crystal  space group  case  measured  theory  result
Mg2CdO3  Cc  holes  -  r²SCAN + SOC  maximum PF/τ at 300 K 12 ×10¹⁰ W/(m K² s); maximum PF/τ at 600 K 18 ×10¹⁰ W/(m K² s); maximum PF/τ at 900 K 21 ×10¹⁰ W/(m K² s)
LiAlBr4 (lithium tetrabromoaluminate)  P-42c, #112  -  -  r²SCAN+rVV10  minimum aluminum–bromine bond distance d_min 2.31 Å; minimum lithium–bromine bond distance d_min 2.52 Å
BaS2 (barium disulfide)  Immm, #71  -  BaS2 (C2/c): band gap 2.72 eV (nanostructure, diffuse reflectance)  HSE  calculated smallest valence-to-conduction band separation at the same k-point 2.44 eV; calculated band gap with SOC 1.97 eV
Sc3O  P63/mcm, #193  (11-21) face, outermost layer half a plane of O, subsurface Sc  -  r²SCAN  work function φ 3.5 eV